r2SCAN meta-GGA predicts that the (30-1) surface plane of ordered Hg<sub>0.5</sub>Zn<sub>0.5</sub>S in Cm, monoclinic (terminated by Hg<sub>2</sub>Zn<sub>2</sub>S<sub>3</sub> over S, from the bulk band edges) has a VBM depth below vacuum of 6.04 eV.

r2SCAN meta-GGA gives Rh5Zn2InB2 in P4/mbm an occupation n_4d per Rh atom of 8.4, a normalized first moment of the occupied Rh 4d projected density of states about E<sub>F</sub> of -2.80 eV, an occupation n_3d per Zn atom of 10, a normalized first moment of the occupied Zn 3d projected density of states about E<sub>F</sub> of -7.19 eV, an occupation n_5s per In atom of 1.1 and a normalized first moment of the occupied In 5s projected density of states about E<sub>F</sub> of -6.80 eV.

HSE06+SOC predicts that electrons in α-V2O5 in Pmmn has a Seebeck coefficient S at room temperature and doping concentration 1e+18 cm⁻³ of -645 uV/K, a Seebeck coefficient S at room temperature and doping concentration 1e+19 cm⁻³ of -448 uV/K, a Seebeck coefficient S at room temperature and doping concentration 1e+20 cm⁻³ of -254 uV/K and a Seebeck coefficient S at room temperature and doping concentration 1e+21 cm⁻³ of -94 uV/K.

r²SCAN+rVV10 with HSE06 band edges gives a V<sub>Sr</sub> center in SrPTe<sub>3</sub> in P2<sub>1</sub>/c, monoclinic (remark: further charges may be stable) an unpaired electron number in the q = 0 state of 0.00, an unpaired electron number in the q = -1 state of 1 and an unpaired electron number in the q = -2 state of 0.00.

HSE12s gives Mg<sub>2</sub>SiGeSe<sub>6</sub> in R3, rhombohedral an atomic volume of 21.6 Å3/atom.

rVV10 predicts that CsRhS2 in R3m has an electron effective mass of 0.51 m0.

r2SCAN meta-GGA predicts that In4WO5 in P21/c has a formation energy from the elements of -1.51 eV atom⁻¹.

r2SCAN meta-GGA gives Na<sub>3</sub>Mn<sub>2</sub>InS<sub>6</sub> in P-1, triclinic a Weiss constant θ of -137 K.

r²SCAN+rVV10 predicts that CsTcH2Br8 in P-1 has an electron mass 3° off the a-axis of 0.79 m0, an electron m* at 17° relative to the a–b plane normal of 10 m0 and a conduction-band effective mass 17° off the ac-plane normal of 29 m0.

r²SCAN+rVV10 predicts that CuBe2GaTe4 in I-4 has an atomic volume of 24.5 Å3/atom.

HSE06 hybrid DFT predicts that RbYCoCl<sub>6</sub> in C2, monoclinic has a calculated VBM–CBM gap of 4.60 eV.

r²SCAN+rVV10 predicts that LiSrSb in Pnma has a second-order elastic constant C<sub>44</sub> of 37.6 GPa, a second-order elastic constant C<sub>55</sub> of 29.2 GPa and a second-order elastic constant C<sub>66</sub> of 33.5 GPa.

PET-OMAD-S+D3(BJ) (machine-learned potential) gives Cd substituting for Bi in BiSb5Te9 in P3m1 (1 in 4) a substitution energy E<sub>sub</sub> of 0.07 eV.

r²SCAN with HSE06 band edges gives N on O's site in MgSO4 in Cmcm (site 8g at 0.23 0.46 0.25) (remark: further charges may be stable) a 0–0 transition energy for electron capture starting from charge state 0 of 4.70 eV, a lattice reorganization energy λ (e⁻ capture, initial q = 0) of 1.55 eV, a mean phonon energy of the q → q − 1 electron-capture transition with q = 0 of 97 meV, a lower bound on the Huang–Rhys factor S for electron capture in charge state 0 of 16.0, a classical electron capture barrier for charge state 0 of 1.61 eV and a vertical emission energy for radiative electron capture by the 0 state of 3.16 eV.

r²SCAN+U gives Ba<sub>2</sub>YMnO<sub>6</sub> in Fm-3m, cubic a formation energy from the elements of -2.84 eV atom⁻¹.

SOGGA11 predicts that Nb<sub>5</sub>MoSn<sub>2</sub> in P-4m2, tetragonal (ε<sub>biax</sub> = -3% in the (001) plane) has a calculated VBM–CBM gap of 0.00 eV.

GGA-PBEsol gives MgZnCd<sub>2</sub>Te<sub>4</sub> in Amm2, orthorhombic an atomic volume of 32.3 Å3/atom.

r2SCAN meta-GGA predicts that V<sub>6</sub>P<sub>2</sub>N in C2/m, monoclinic has a g(E<sub>F</sub>) of 0.57 per eV per atom.

r2SCAN meta-GGA predicts that TlBSe<sub>3</sub> in Cc, monoclinic has a formation energy from the elements of -0.30 eV atom⁻¹.

GGA-PBEsol gives a neutral Ti-on-Ru antisite (site 2 of 3) in Ti3Ta2NbRu6 in I4mm (24-atom cell) a density of electronic states g(E) within roughly 0.4 eV on either side of the Fermi level of 0.712 states/eV per atom.

AM05 gives stannite Cu<sub>2</sub>HgSnSe<sub>4</sub> (ε<sub>biax</sub> = +2% in the (001) plane) an atomic volume of 25.3 Å3/atom. When unstrained Cu2HgSnSe4 (I-42m) is measured, the volume is 24.25 Å³/atom (diffraction).

HSE06+D3 gives antimony telluride in P-3m1, trigonal (uniaxially strained by +3% along [1-100]) an a of 4.331 Å, a lattice constant c of 10.48 Å, a density ρ of 6.221 g/cc, a mean nearest-neighbour (NN) spacing of 3.013 Å, a shortest Te–neighbor distance in the first coordination shell of 2.978 Å and a distance from tellurium to the furthest atom in its first coordination sphere of 3.156 Å. Measurements on unstrained Sb2Te3 (R-3m) find a density of 6.44 g/cm³ (298 K).

r2SCAN meta-GGA predicts that TaNb5Ru2 in I4/mmm has a shear modulus of elasticity of 84.6 GPa, an E of 225 GPa, a Poisson ratio (ν) of 0.33, a density ρ of 10.5 g/cc, an incompressibility K of 219 GPa and a universal anisotropy index A^U of 0.58.

r²SCAN+U shifted to the HSE06 gap predicts that Bi<sub>2</sub>CuMnO<sub>6</sub> in C2, monoclinic has a long-wavelength index of refraction of 2.69, an ε<sub>inf</sub> of 7.21, a refractive index at 589 nm of 2.96, a long-wavelength birefringence of 0.182, a double refraction for 589 nm light of 0.325 and a lowest photon energy with direct absorption coefficient α<sub>dir</sub> ≥ 1 μm⁻¹ of 2.42 eV.

r2SCAN meta-GGA predicts that FeNi in P63/mmc has a formation energy from the elements of 0.01 eV atom⁻¹.

r2SCAN meta-GGA gives the Ti<sub>Hf</sub>–Sc<sub>Hf</sub> complex in polar orthorhombic hafnium oxide in Pca2<sub>1</sub>, orthorhombic a metastable (5-/4-) thermodynamic transition level above the valence band edge of 5.10 eV.

r²SCAN shifted to the HSE06 gap predicts that Li2RaGeS4 in I-42m has an ordinary refractive index at 589 nm of 2.19 and a refractive index n<sub>c</sub> at 589 nm of 2.18.

TASK predicts that the (11-20) surface plane of B<sub>5</sub>SbAs<sub>4</sub> in R3m, rhombohedral (6.9 Å thick film) has a VBM depth below vacuum of 5.13 eV.

MACE-MPA-0 (machine-learned potential) gives Hf3C2O in C2/m a Voigt–Reuss–Hill shear modulus of 146.6 GPa, an aggregate Young's modulus Y (VRH) of 364.3 GPa, a ν<sub>VRH</sub> of 0.243, a longitudinal wave speed c<sub>L</sub> in a polycrystal of 5.766 km s⁻¹, a S-wave velocity of the polycrystalline material of 3.360 km s⁻¹ and an elastic Debye temperature θ<sub>D</sub> of 481.1 K.

r2SCAN meta-GGA predicts that FeIr<sub>6</sub>Ga<sub>5</sub> in Immm, orthorhombic has a density of states at the Fermi level with spin-orbit coupling of 0.31 per eV per atom.

r²SCAN's bands fitted to HSE06's (with spin-orbit coupling) predicts that PoSe2 in P-3m1 (temperature: 600, bands: hse06, carriers: electrons, doping: 19) has an E<sub>CBM</sub> − E<sub>VBM</sub> of the bands used (HSE06+SOC) of 0.16 eV.

r2SCAN meta-GGA gives MgAg<sub>5</sub>Zn<sub>6</sub> in Immm, orthorhombic an ε<sub>2</sub>^inter(0.5 eV) of 52, an ε<sub>2</sub>^inter(0.75 eV) of 17, an ε<sub>2</sub>^inter(1 eV) of 8.8, an ε<sub>2</sub>^inter(1.25 eV) of 8.7, an ε<sub>2</sub>^inter(1.5 eV) of 13 and an ε<sub>2</sub>^inter(2 eV) of 16.